Calculated properties

Formula & Space group & Case & Theory & Volume [Å3/atom] & measured \\
\hline
C1 S2 & Pa-3 & - & r2SCAN+rVV10 & 15 & - \\
Pb5S2Br6 & C2/m & - & r2SCAN+rVV10 & 31 & - \\
Ag1 Na1 Se4 Te2 & I-42m & - & r2SCAN+rVV10 & 28 & - \\
Br2 F1 Sn1 Tl1 & P21/m & - & r2SCAN+rVV10 & 27 & - \\
Ba1 In2 La5 & P4/mmm & - & r²SCAN & 34 & - \\
Pb6 S1 Se5 & C2/m & -0.5% biaxial strain in the (100) plane & GFN1-xTB (tight binding) & 25 & - \\
pyrochlore Lu2Ti2O7 & Fd-3m & - & r²SCAN & 11 & - \\
Br6 K3 Np1 & P21/c & - & r2SCAN+U & 37 & - \\
Mn & Fm-3m & - & TM & 11 & Mn (I-43m): volume = 12.20 Å³/atom (diffraction) \\
ordered Sb2Se2.5S0.5 & P21/m & - & r2SCAN+rVV10 & 27 & - \\
Al3 B1 In1 N5 & R3m & - & PET-OMAD-S (machine-learned potential) & 10 & - \\
Au1 Br2 Cl1 Fr1 & I4/mmm & - & r2SCAN+rVV10 & 33 & - \\